At the DFT-HSE06 level, ordered BaSn0.5Ge0.5 (C2, No. 5) shows a computed Eg of 0.0 eV. At the DFT-r2SCAN level, intermetallic Co2AgAl3 (P4/mmm, No. 123) shows an elastic tensor component C11 of 243 GPa, an elastic tensor component C12 of 89.8 GPa, an elastic tensor component C13 of 106 GPa, an elastic tensor component C33 of 194 GPa, an elastic tensor component C44 of 94.6 GPa and an elastic tensor component C66 of 111 GPa. According to DFT-r2SCAN, the 57Fe Mössbauer spectrum of FePSe (P21/c, No. 14) has a δ(Fe) relative to α-Fe of 0.16 mm/s, a QS(Fe) of 0.93 mm/s, an EFG Vzz (Fe) of 5.31 ×10²¹ V/m² and an EFG asymmetry (Fe) of 0.56. At the r2SCAN+rVV10 level, Im-3m Li(100) on a R-3m MgCN2(01-12) substrate (remark: this method failed a lab check: work of separation) shows an ideal work of separation (W_sep) of 0.385 J/m^2. According to PET-MAD-S 1.6 (machine-learned potential), the magnesium gallium nitride Mg2Ga6N (Fm-3m, No. 225) (remark: without LO-TO splitting) has a maximum zone-center phonon frequency (no LO-TO splitting) of 206 cm-1. According to DFT-r2SCAN, the plutonium cobalt antimonide PuCoSb (F-43m, No. 216) has a computed minimum direct energy gap of 0.15 eV and a computed SOC-corrected band gap of 0.05 eV. According to DFT-r2SCAN, Zn5S3Se2 (R3m) (-0.75% uniaxial strain along [0001]) has a hole eff. mass (directional harmonic avg.) of 0.420 m_e, a strain-induced change in total energy of 0.476 meV per atom and a σ_uniaxial (tensile > 0) of -0.877 GPa. At the r2SCAN+U+rVV10 level, the cadmium iron iodide Cd2FeI6 (C2/m, No. 12) shows an energy above the hull (EAH) of 4 meV per atom, a ρ_calc of 5.52 g/cm³ and a SOC-corrected formation energy of -0.598 eV atom⁻¹. At the r2SCAN+rVV10 with HSE06 band edges level, a substitutional nitrogen impurity at the oxygen site (NO) in Au(SeO3)Cl (P-1, No. 2) (lattice site 2i, frac. coords [0.09, 0.0, 0.68]) shows a 0–0 transition energy for hole capture starting from charge state -1 of 2.17 eV, a relaxation energy E_rel (hole capture, initial charge -1) of 0.37 eV, a mean phonon energy ħω for hole capture at q = -1 of 68 meV, a classical energy barrier for hole capture by multiphonon emission at charge -1 of 2.17 eV, a free-to-bound emission peak (radiative hole capture, initial q = -1) of 1.79 eV and a FWHM at room temperature of the luminescence from hole capture by a centre of charge -1 of 0.40 eV. According to r2SCAN+rVV10 with HSE06 band edges, a CdPSe3/InSe heterobilayer has an electron barrier from InSe into CdPSe3 of 0.198 eV. According to DFT-r2SCAN, Cd2SnO4 (C2/m) has a computed largest gap near EF of 1.030 eV and a computed ε(lowest unoccupied) − ε(highest occupied) of 1.030 eV. According to DFT-r2SCAN, intermetallic Rb2BaCu (P-3m1, No. 164) has a ρ_calc of 2.58 g/cm³, an E_hull (compound itself excluded from the hull) of 32 meV per atom, an E_coh per atom of 1.84 eV atom⁻¹ and a total DOS at the Fermi energy of 0.82 per eV per atom. According to DFT-r2SCAN, the ytterbium americium niobium oxide Yb2AmNbO6 (Pc, No. 7) (remark: One compound that might be among its lowest competing phases, Yb5Am11O24 (structure by analogy, space group P1, with 40 atoms in its primitive cell), went uncalculated, so the energy above the hull may be too low) has an energy above the hull (EAH) of 21 meV per atom. At the DFT-r2SCAN level, HfTiCSb (P63mc, No. 186) shows a magnitude of the Sb quadrupole coupling constant of 276 MHz and a Sb NQR frequency ν_NQR (highest line) of 82.9 MHz. At the LAK level, SrZn2P2 (P-3m1) shows a computed Eg of 1.5 eV. Measurements on it find a band gap of 1.7 eV (powder, diffuse reflectance). At the DFT-r2SCAN level, NaCa3RuO6 (R-3c) shows a highest spin moment in any atom-centred sphere of 1.55 Bohr magnetons, a mean spin splitting ⟨ΔEs⟩ of the filled bands (topmost 1 eV) of 0.011 eV, an average spin splitting in the lowest 1 eV of unoccupied states of 0.007 eV and an energy difference E_non-AM − EAM between the most stable non-altermagnetic and altermagnetic orders of 13 meV per magnetic atom.